Laboratory data

FeO (fcc, Fm-3m, 8 atoms per cell) by measurement -> conventional cell volume 80.06 Å³
Cu5U (cF24, F-43m, Z = 4) by measurement -> conventional cell volume 345.9 Å³
C9H10O4 (P-1, 46 atoms per cell, 100 K, diffraction) by measurement -> conventional cell volume 411.1 Å³
TlV2I3O13 (Ima2, Z = 4, 293 K, diffraction) by measurement -> conventional cell volume 1158 Å³
NaC6O9NH10S (P-1, 56 atoms per cell, 296 K, diffraction) by measurement -> conventional cell volume 552.9 Å³
Fe2P3H3O9 (P63/m, Z = 2, 293 K, diffraction) by measurement -> conventional cell volume 410.5 Å³
Al2Se3 (Cc, Z = 4, diffraction) by measurement -> conventional cell volume 492.7 Å³
RbAlF4 (I-4c2, Z = 20, diffraction) by measurement -> conventional cell volume 1708 Å³
ZnH12C3S2N2O6 (Pbcm, Z = 4, 296 K, diffraction) by measurement -> conventional cell volume 1096 Å³
C12H14Cl4N2Pt (P-1, Z = 1, 173 K, diffraction) by measurement -> conventional cell volume 367.9 Å³
K3NiO2 (P41212, 24 atoms per cell, 303 K, powder X-ray diffraction) by measurement -> conventional cell volume 511.9 Å³
C12H26Cl4N2O2Pt (P-1, Z = 1, 293 K, diffraction) by measurement -> conventional cell volume 507.4 Å³